CaRu2Ge2 (I4/mmm) / PBEsol / lowest zone-center optical phonon frequency (negative if imaginary) 115.8 cm-1 / isotropically averaged linear thermal expansion coefficient (TEC) at 300 K 8.638 ×10⁻⁶ K⁻¹ / Gruneisen gamma at 300 K 1.372 / C<sub>p</sub> at 300 K 119.05 J/(mol K) / 298.15 K entropy 157.35 J/(mol K)
NpOSe (P4/nmm) / PET-OMat, harmonic, on a structure that the potential relaxed and DFT didn't / first phononic band gap edge ratio from a machine-learned interatomic potential (upper/lower, 1 when there is no gap) 1.36 / vibrational zero-point energy calculated with a machine learning force field 35.1 meV/atom / MLIP vibrational entropy S<sub>vib</sub> at 298 K 100.2 J/(mol K)
rutile ZnF<sub>2</sub> (P4<sub>2</sub>/mnm) / PBEsol / lowest zone-center optical phonon frequency (negative if imaginary) 56.35 cm-1 / isotropically averaged linear thermal expansion coefficient (TEC) at 300 K 6.872 ×10⁻⁶ K⁻¹ / Gruneisen gamma at 300 K 0.735 / C<sub>p</sub> at 300 K 65.46 J/(mol K) / 298.15 K entropy 76.53 J/(mol K) [measured: linear thermal expansion coefficient 9.8 10⁻⁶/K, Grüneisen parameter 0.97, heat capacity 65.7 J/(mol K) (298 K), standard entropy 73.7 J/(mol K) (298 K)]
SrGa<sub>2</sub> (P6/mmm) / PBEsol / lowest zone-center optical phonon frequency (negative if imaginary) 76.11 cm-1 / isotropically averaged linear thermal expansion coefficient (TEC) at 300 K 15.43 ×10⁻⁶ K⁻¹ / CTE perpendicular to c at 300 K 13.86 ×10⁻⁶ K⁻¹ / CTE ∥ c at 300 K 18.56 ×10⁻⁶ K⁻¹ / Gruneisen gamma at 300 K 1.289 / C<sub>p</sub> at 300 K 74.64 J/(mol K)
Nb<sub>4</sub>SnB<sub>2</sub>S (P-6m2) / PBEsol, quasi-harmonic to first order, at constant pressure / C<sub>p</sub> at 300 K (PBEsol) 165.6 J/(mol K)
TlLu(CO<sub>3</sub>)<sub>2</sub> (C2/c) / r²SCAN, harmonic, at constant volume / r2SCAN harmonic phonon heat capacity at 298 K 163 J/(mol K)
CaB<sub>2</sub>O<sub>4</sub> (C2) / PBEsol, harmonic / PBEsol zero-point energy 107.0 meV/atom / vibrational contribution to the entropy at T = 298 K from DFT-PBEsol 108.5 J/(mol K) / vibrational heat capacity at 298 K from PBEsol harmonic phonon calculations 105.0 J/(mol K) [measured: CaB2O4 (Pbcn): heat capacity 103.9 J/(mol K) (298 K); CaB2O4 (orthorhombic): standard entropy 105 J/(mol K) (298 K)]
CdHgTe2 (P-4m2) / PBEsol / Gruneisen gamma at 300 K 0.589 / C<sub>p</sub> at 300 K 98.00 J/(mol K) / 298.15 K entropy 201.20 J/(mol K)
2H-AgCoO2 (P63/mmc) / PET-OMAD-S (machine-learned potential) / 298.15 K entropy 74.08 J/(mol K)
Zn<sub>4</sub>Se<sub>3</sub>O (P-43m) / PBEsol / isotropically averaged linear thermal expansion coefficient (TEC) at 300 K 7.528 ×10⁻⁶ K⁻¹ / Gruneisen gamma at 300 K 0.883 / C<sub>p</sub> at 300 K 185.76 J/(mol K) / 298.15 K entropy 268.56 J/(mol K)
rhombohedral KO<sub>3</sub>Nb (R3m) / PBEsol / 298.15 K entropy 105.10 J/(mol K)
face-centered cubic Ag / PBE / isotropically averaged linear thermal expansion coefficient (TEC) at 300 K 21.29 ×10⁻⁶ K⁻¹ / Gruneisen gamma at 300 K 2.531 / C<sub>p</sub> at 300 K 25.78 J/(mol K) / 298.15 K entropy 44.31 J/(mol K) [measured: linear thermal expansion coefficient 19.6 10⁻⁶/K (cold worked), Grüneisen parameter 2.4 (fcc, 298 K, from expansion, compressibility and heat capacity), heat capacity 25.351 J/(mol K) (fcc, 298 K), standard entropy 42.55 J/(mol K) (native silver, 298 K)]
Pb<sub>2</sub>AlTaO<sub>6</sub> (Fm-3m) / PBEsol, harmonic, at constant volume / vibrational heat capacity at 298 K from PBEsol harmonic phonon calculations 201 J/(mol K)
Pt<sub>4</sub>SiH<sub>2</sub> (I4/mmm), element: H / a learned potential, harmonic, at constant volume, on a structure that the potential relaxed and DFT didn't / harmonic vibrational heat capacity at T = 298 K using a machine-learning force field (MLFF) 145.6 J/(mol K)
cubic ReO<sub>3</sub> (Pm-3m) / PBEsol with the coupling to phonons / Sommerfeld coefficient 2.41 mJ/(mol K²) [measured: Sommerfeld coefficient 2.8 mJ/(mol K²) (below 4 K, by quasi-adiabatic calorimetry, on a single crystal)]
cubic SrMoO<sub>3</sub>, j: 0.25, double counting: following, kelvin: 600 / PBEsol+DMFT at 600 K with J = 0.25 eV, paramagnetic / DMFT gap in the paramagnetic phase 0.0 eV / mass enhancement m*/m from DFT+DMFT 1.3 / Sommerfeld coefficient γ per formula unit from DMFT 6.7 mJ/(mol K²) / maximum single-axis long-lived local moment of the paramagnetic phase from DMFT 0.3 Bohr magnetons / largest unscreened (instantaneous) local moment along one axis within DMFT 1.63 Bohr magnetons [measured: SrMoO3 (Imma): Sommerfeld coefficient 7.9 mJ/(mol K²) (roughly, from the heat capacity, on single crystals)]
pyrite-type RhSe<sub>2</sub> (Pa-3) / PET-OMAD-S (machine-learned potential) / lowest zone-center optical phonon frequency (negative if imaginary) 84.50 cm-1 / isotropically averaged linear thermal expansion coefficient (TEC) at 300 K 10.15 ×10⁻⁶ K⁻¹ / Gruneisen gamma at 300 K 1.736 / C<sub>p</sub> at 300 K 72.15 J/(mol K) / 298.15 K entropy 101.25 J/(mol K)
rock-salt MgS (Fm-3m) / PBEsol / isotropically averaged linear thermal expansion coefficient (TEC) at 300 K 14.94 ×10⁻⁶ K⁻¹ / Gruneisen gamma at 300 K 1.649 / C<sub>p</sub> at 300 K 45.98 J/(mol K) / 298.15 K entropy 50.28 J/(mol K) [measured: linear thermal expansion coefficient 14.6 10⁻⁶/K (cubic), heat capacity 45.6 J/(mol K) (298 K), standard entropy 50.3 J/(mol K) (niningerite, 298.15 K)]
gamma-MoC (P-6m2) / PBEsol / lowest zone-center optical phonon frequency (negative if imaginary) 547.4 cm-1 / isotropically averaged linear thermal expansion coefficient (TEC) at 300 K 3.741 ×10⁻⁶ K⁻¹ / CTE perpendicular to c at 300 K 3.883 ×10⁻⁶ K⁻¹ / CTE ∥ c at 300 K 3.456 ×10⁻⁶ K⁻¹ / Gruneisen gamma at 300 K 1.472 / C<sub>p</sub> at 300 K 34.84 J/(mol K) [measured: MoC (phase not stated): linear thermal expansion coefficient 5.67 10⁻⁶/K (298 to 1273 K), heat capacity 8.99 cal/(mol K) (298 K)]
ZnRu<sub>2</sub>O<sub>4</sub> (Fd-3m), double counting: following, kelvin: 600 / PBEsol+DMFT at 600 K / magnetic-ion contribution to the states at the poorer edge of the DMFT gap (0 if there is no gap or a wide band sets it) 0.0 % / electronic heat capacity coefficient by DMFT 78.4 mJ/(mol K²)
LiFeP (P4/nmm) / PBEsol with the coupling to phonons / Sommerfeld coefficient 4.14 mJ/(mol K²) [measured: Sommerfeld coefficient 16.08 mJ/(mol K²) (at low temperatures, from the heat capacity above Tc, on a polycrystal)]
rock-salt SnSe / PBEsol / isotropically averaged linear thermal expansion coefficient (TEC) at 300 K 19.86 ×10⁻⁶ K⁻¹ / Gruneisen gamma at 300 K 2.170 / C<sub>p</sub> at 300 K 50.90 J/(mol K) / 298.15 K entropy 93.54 J/(mol K) [measured: SnSe (Pnma): standard entropy 88.7 J/(mol K) (298 K); SnSe (α, Pnma): heat capacity 51.9 J/(mol K) (298.15 K, assessed from calorimetry)]
La<sub>2</sub>AsP (P4/mmm) / PET-OMAD-S (machine-learned potential) / isotropically averaged linear thermal expansion coefficient (TEC) at 300 K 5.939 ×10⁻⁶ K⁻¹ / Gruneisen gamma at 300 K 0.897 / C<sub>p</sub> at 300 K 97.36 J/(mol K) / 298.15 K entropy 168.48 J/(mol K)
Mg<sub>2</sub>Ir<sub>5</sub>SiB<sub>2</sub> (P4/mbm) / a learned potential, quasi-harmonic to first order, at constant pressure, on a structure that the potential relaxed and DFT didn't / C<sub>p</sub> at 300 K (MLIP) 216 J/(mol K)